Calculated properties

Pd7Cu3 (space group C2/m) by r2SCAN -> compression modulus 179 GPa
rhombohedral ZrSn3S6Se2 (space group R-3m) by PBEsol -> compression modulus 38 GPa
tetragonal indium orthophosphate (InPO4) (space group I-4) by PBEsol -> compression modulus 17 GPa [lab value: InPO4 (Cmcm): bulk modulus = 97 GPa (powder, synchrotron XRD in a diamond anvil cell)]
cubic Ca3ZnO (space group Pm-3m) by r2SCAN -> compression modulus 52 GPa
monoclinic YMnZn11 (space group C2/m) by r2SCAN -> compression modulus 92 GPa
tetragonal CaPr2YZn2 (space group P4/mmm) by r2SCAN -> compression modulus 37 GPa
Ta2Mn3Si (space group P63/mmc) by r2SCAN -> compression modulus 202 GPa
monoclinic Sr6ZnRu2O12 (space group C2/m) by r2SCAN -> compression modulus 124 GPa